1. Hg3AlCl4 (P-1): r²SCAN+D4 volume per atom 27 Å^3/atom
2. A-type lanthanum oxide, -2% uniaxial strain along [1-100]: PET-MAD-S 1.6 (machine-learned potential) volume per atom 16 Å^3/atom; vs observed: unstrained La2O3 (Ia-3): volume 18.62 Å³/atom (diffraction)
3. CdCo2Ge (Fm-3m): SCAN volume per atom 13 Å^3/atom
4. RbGdS2 (R-3m): r2SCAN volume per atom 28 Å^3/atom; vs observed: volume 27.92 Å³/atom (293 K, diffraction)
5. CaFeO(AsO4) (C2/c): r²SCAN+U volume per atom 12 Å^3/atom
6. Ca2PCl (R-3m): PET-OMat-S (machine-learned potential) volume per atom 26 Å^3/atom
7. ordered Hf0.75Zr0.25N (Pm-3m): PBEsol volume per atom 11 Å^3/atom
8. SrHgO2 (R-3m): r²SCAN+rVV10 volume per atom 20 Å^3/atom; vs observed: SrHgO2 (P3221): volume 20.14 Å³/atom (diffraction)
9. In2AlP3 (I-4m2): PBE+D3 volume per atom 24 Å^3/atom
10. NbGeAs (P4/nmm): r²SCAN+rVV10 volume per atom 17 Å^3/atom
11. CaCu3Ti4O12 (Im-3): r²SCAN+U volume per atom 10 Å^3/atom; vs observed: volume 10.15 Å³/atom (diffraction)
12. HfCuGeO (P4/nmm), no spin: HSE06 volume per atom 14 Å^3/atom
13. LaNi4Si (Cmmm): r2SCAN volume per atom 14 Å^3/atom
14. NbW3 (P4/mmm): PBEsol volume per atom 16 Å^3/atom
15. NiTiCl6 (R-3): r²SCAN+U volume per atom 21 Å^3/atom
16. B1 strontium oxide, +1.5% biaxial strain in the (001) plane: PET-OMAD-S (machine-learned potential) volume per atom 17 Å^3/atom; vs observed: unstrained SrO (Fm-3m): volume 14.99 Å³/atom (diffraction)